When Sc2Rh5BeB2 (P4/mbm, tetragonal) is calculated with r2SCAN (remark: metallic, and in good metals electrons carry most of the heat), the bulk over shear modulus is 2.13, the longitudinal sound speed is 6.34 km/s, the transverse sound speed is 3.41 km/s, the mean sound speed is 3.81 km/s, the Debye temperature is 488 K and the minimum lattice thermal conductivity is 1.4 W/(m K).

When La4ZrAs5 (I4, tetragonal) is calculated with r2SCAN+rVV10 (remark: metallic, and in good metals electrons carry most of the heat), the bulk over shear modulus is 1.62, the longitudinal sound speed is 4.76 km/s, the transverse sound speed is 2.77 km/s, the mean sound speed is 3.07 km/s, the Debye temperature is 304 K and the minimum lattice thermal conductivity is 0.63 W/(m K).

When CrTi2S6 (C2/m) is calculated with r2SCAN+rVV10 (remark: metallic, and in good metals electrons carry most of the heat), the bulk over shear modulus is 2.19, the longitudinal sound speed is 4.43 km/s, the transverse sound speed is 2.36 km/s, the mean sound speed is 2.64 km/s, the Debye temperature is 293 K and the minimum lattice thermal conductivity is 0.71 W/(m K).

When HfTa2Nb3 (P4/mmm, tetragonal) is calculated with r2SCAN (remark: metallic, and in good metals electrons carry most of the heat), the bulk over shear modulus is 4.05, the longitudinal sound speed is 4.20 km/s, the transverse sound speed is 1.81 km/s, the mean sound speed is 2.05 km/s, the Debye temperature is 230 K and the minimum lattice thermal conductivity is 0.62 W/(m K).

When TiMnP (Pnma, orthorhombic) is calculated with r2SCAN (remark: metallic, and in good metals electrons carry most of the heat), the bulk over shear modulus is 1.35, the longitudinal sound speed is 7.57 km/s, the transverse sound speed is 4.62 km/s, the mean sound speed is 5.11 km/s, the Debye temperature is 648 K and the minimum lattice thermal conductivity is 1.7 W/(m K).

We ran r2SCAN on Ba3Zn4 (Cmcm, orthorhombic) (remark: metallic, and in good metals electrons carry most of the heat) and found that its bulk over shear modulus is 3.08, its longitudinal sound speed is 2.44 km/s, its transverse sound speed is 1.16 km/s, its mean sound speed is 1.31 km/s, its Debye temperature is 124 K and its minimum lattice thermal conductivity is 0.27 W/(m K).

We ran r2SCAN on La8YMg2 (C2/m) (remark: metallic, and in good metals electrons carry most of the heat) and found that its bulk over shear modulus is 2.04, its longitudinal sound speed is 2.89 km/s, its transverse sound speed is 1.57 km/s, its mean sound speed is 1.76 km/s, its Debye temperature is 159 K and its minimum lattice thermal conductivity is 0.31 W/(m K).

We ran r2SCAN on Ag2(NH3)(N5)2 (P21/c) and found that its bulk over shear modulus is 2.88, its longitudinal sound speed is 3.24 km/s, its transverse sound speed is 1.58 km/s, its mean sound speed is 1.77 km/s, its Debye temperature is 230 K and its minimum lattice thermal conductivity is 0.68 W/(m K).

When TaNb4 (I4/m) is calculated with r2SCAN (remark: metallic, and in good metals electrons carry most of the heat), the bulk over shear modulus is 5.23, the longitudinal sound speed is 4.72 km/s, the transverse sound speed is 1.84 km/s, the mean sound speed is 2.09 km/s, the Debye temperature is 237 K and the minimum lattice thermal conductivity is 0.68 W/(m K). In experiments on Nb0.8Ta0.2 (alloy, Im-3m), the Debye temperature is 257 K (calorimetric, low-temperature specific heat).

When TaMo3Ga2C2 (P3m1, trigonal) is calculated with r2SCAN (remark: metallic, and in good metals electrons carry most of the heat), the bulk over shear modulus is 1.98, the longitudinal sound speed is 5.90 km/s, the transverse sound speed is 3.24 km/s, the mean sound speed is 3.62 km/s, the Debye temperature is 452 K and the minimum lattice thermal conductivity is 1.2 W/(m K).

When CaYB12 (P4/mmm) is calculated with r2SCAN (remark: metallic, and in good metals electrons carry most of the heat), the bulk over shear modulus is 1.79, the longitudinal sound speed is 9.73 km/s, the transverse sound speed is 5.51 km/s, the mean sound speed is 6.13 km/s, the Debye temperature is 849 K and the minimum lattice thermal conductivity is 2.5 W/(m K).

When Dy5Pd2In4 (Pbam, orthorhombic) is calculated with r2SCAN (remark: metallic, and in good metals electrons carry most of the heat), the bulk over shear modulus is 1.95, the longitudinal sound speed is 3.66 km/s, the transverse sound speed is 2.02 km/s, the mean sound speed is 2.25 km/s, the Debye temperature is 232 K and the minimum lattice thermal conductivity is 0.51 W/(m K).

When NbCl4 (C2/m, monoclinic) is calculated with r2SCAN+rVV10, the bulk over shear modulus is 1.77, the longitudinal sound speed is 3.24 km/s, the transverse sound speed is 1.84 km/s, the mean sound speed is 2.05 km/s, the Debye temperature is 210 K and the minimum lattice thermal conductivity is 0.46 W/(m K).

We ran r2SCAN on ordered Hf0.5Ti0.5O2 (Cmmm, orthorhombic) and found that its bulk over shear modulus is 2.03, its longitudinal sound speed is 7.40 km/s, its transverse sound speed is 4.04 km/s, its mean sound speed is 4.50 km/s, its Debye temperature is 594 K and its minimum lattice thermal conductivity is 1.7 W/(m K).

When YMg3Zn (P21/m) is calculated with r2SCAN (remark: metallic, and in good metals electrons carry most of the heat), the bulk over shear modulus is 1.91, the longitudinal sound speed is 4.99 km/s, the transverse sound speed is 2.77 km/s, the mean sound speed is 3.08 km/s, the Debye temperature is 323 K and the minimum lattice thermal conductivity is 0.72 W/(m K).

We ran r2SCAN on CaHf4N6 (Cmcm, orthorhombic) and found that its bulk over shear modulus is 1.68, its longitudinal sound speed is 5.93 km/s, its transverse sound speed is 3.42 km/s, its mean sound speed is 3.79 km/s, its Debye temperature is 485 K and its minimum lattice thermal conductivity is 1.3 W/(m K).

When Y3AlGe3 (Cmcm, orthorhombic) is calculated with r2SCAN (remark: metallic, and in good metals electrons carry most of the heat), the bulk over shear modulus is 1.51, the longitudinal sound speed is 5.33 km/s, the transverse sound speed is 3.16 km/s, the mean sound speed is 3.50 km/s, the Debye temperature is 374 K and the minimum lattice thermal conductivity is 0.83 W/(m K).

When TiMn6Si6 (P6/mmm, hexagonal) is calculated with r2SCAN (remark: metallic, and in good metals electrons carry most of the heat), the bulk over shear modulus is 1.32, the longitudinal sound speed is 7.93 km/s, the transverse sound speed is 4.87 km/s, the mean sound speed is 5.38 km/s, the Debye temperature is 687 K and the minimum lattice thermal conductivity is 1.8 W/(m K).

When Fe2(CO3)3 (R3, rhombohedral) is calculated with r2SCAN+U, the bulk over shear modulus is 1.99, the longitudinal sound speed is 5.78 km/s, the transverse sound speed is 3.17 km/s, the mean sound speed is 3.54 km/s, the Debye temperature is 461 K and the minimum lattice thermal conductivity is 1.3 W/(m K).

We ran r2SCAN on ZrRhIn2 (I4/mmm) (remark: metallic, and in good metals electrons carry most of the heat) and found that its bulk over shear modulus is 2.25, its longitudinal sound speed is 4.46 km/s, its transverse sound speed is 2.36 km/s, its mean sound speed is 2.64 km/s, its Debye temperature is 291 K and its minimum lattice thermal conductivity is 0.70 W/(m K).

When Sc4PdZnGa2 (R-3m, rhombohedral) is calculated with r2SCAN (remark: metallic, and in good metals electrons carry most of the heat), the bulk over shear modulus is 1.98, the longitudinal sound speed is 5.31 km/s, the transverse sound speed is 2.92 km/s, the mean sound speed is 3.25 km/s, the Debye temperature is 366 K and the minimum lattice thermal conductivity is 0.89 W/(m K).

We ran r2SCAN+rVV10 on (H3O)2ZrF6 (C2/c, monoclinic) and found that its bulk over shear modulus is 1.98, its longitudinal sound speed is 4.64 km/s, its transverse sound speed is 2.55 km/s, its mean sound speed is 2.84 km/s, its Debye temperature is 407 K and its minimum lattice thermal conductivity is 1.3 W/(m K).

We ran r2SCAN on ScFe2RuC (P4/mmm, tetragonal) (remark: metallic, and in good metals electrons carry most of the heat) and found that its bulk over shear modulus is 1.93, its longitudinal sound speed is 6.41 km/s, its transverse sound speed is 3.55 km/s, its mean sound speed is 3.95 km/s, its Debye temperature is 508 K and its minimum lattice thermal conductivity is 1.4 W/(m K).

When YTi2Co3 (P4/mmm) is calculated with r2SCAN (remark: metallic, and in good metals electrons carry most of the heat), the bulk over shear modulus is 1.67, the longitudinal sound speed is 5.83 km/s, the transverse sound speed is 3.37 km/s, the mean sound speed is 3.74 km/s, the Debye temperature is 450 K and the minimum lattice thermal conductivity is 1.1 W/(m K).